First-principles data

a-Se38Te27Ge24Sn11
functional: r²SCAN+rVV10
remark: a learned potential made the glass
density: 5.05 g/cm³

hexagonal VS (P63/mmc, #194)
functional: r2SCAN
bulk modulus: 97 GPa

tetragonal Sr2Pt3InSi4 (P-4m2, #115)
functional: r2SCAN
volume: 19.2 Å³ per atom

tetragonal Sr2Ag3Zn4Al (P-4m2, #115)
functional: r2SCAN
remark: metallic, and in good metals electrons carry most of the heat
bulk over shear modulus: 3.71
longitudinal sound speed: 3.60 km/s
transverse sound speed: 1.60 km/s
mean sound speed: 1.81 km/s
Debye temperature: 194 K
minimum lattice thermal conductivity: 0.49 W/(m K)

FeF4 (C2/c)
functional: r²SCAN+U
magnetisation: 0.00 T
lead of parallel spins over the best other order: -13 meV per magnetic atom

cubic Mg3NF3 (Pm-3m, #221)
functional: HSE06
volume: 10.7 Å³ per atom
experiment: volume = 10.71 Å³/atom (diffraction)

Rh2O3(II), electron transport
functional: HSE06 with spin–orbit coupling
Seebeck coefficient at 600 K (doping 1e+18 per cm³): -751 μV/K
Seebeck coefficient at 600 K (doping 1e+19 per cm³): -553 μV/K
Seebeck coefficient at 600 K (doping 1e+20 per cm³): -356 μV/K
Seebeck coefficient at 600 K (doping 1e+21 per cm³): -173 μV/K

trigonal ZrSeS (P3m1, #156), electron transport
functional: r²SCAN with spin–orbit coupling
remark: The undoped crystal's own electrons and holes change the coefficient by 10 μV/K or more up to 10¹⁹ per cm³ at 900 K, and the second set's often at heavier doping and lower temperature too. Those values hang on the gap, and on giving electrons and holes the same relaxation time. r2SCAN usually makes a gap too narrow. HSE06 gives these bands a gap of 1.19 eV
Seebeck coefficient at 600 K (doping 1e+18 per cm³): -693 μV/K
Seebeck coefficient at 600 K (doping 1e+19 per cm³): -500 μV/K
Seebeck coefficient at 600 K (doping 1e+20 per cm³): -306 μV/K
Seebeck coefficient at 600 K (doping 1e+21 per cm³): -137 μV/K

CaTa4O11(11-22) (P6322) with a TbZn(100) (Pm-3m) overlayer
functional: r²SCAN+rVV10
remark: this method failed a lab check: work of separation
work of separation: 2.55 J/m²

KAuC2 (P4/mmm)
functional: PBEsol
lattice constant a: 4.230 Å
lattice constant c: 5.178 Å
density: 4.661 g/cm³
mean distance to the nearest neighbour: 1.879 Å
mean distance from K to its 8 nearest neighbours: 3.056 Å

Mg2TeO5 (Cmcm)
functional: PET-OMat-S (machine-learned potential)
bulk modulus: 118 GPa

Pd5TlAs (P4/mmm)
functional: PBEsol with spin–orbit coupling
resistivity rise at 300 K: 0.35 % per K
resistivity at 77 K: 2.5 μΩ cm
resistivity of 8nm wire along best of three axes at 300 K: 38 μΩ cm
current weighted mean free path at 300 K: 28 nm
Drude lifetime at 300 K: 37 fs
electronic thermal conductivity by Wiedemann Franz at 300 K: 54 W/(m K)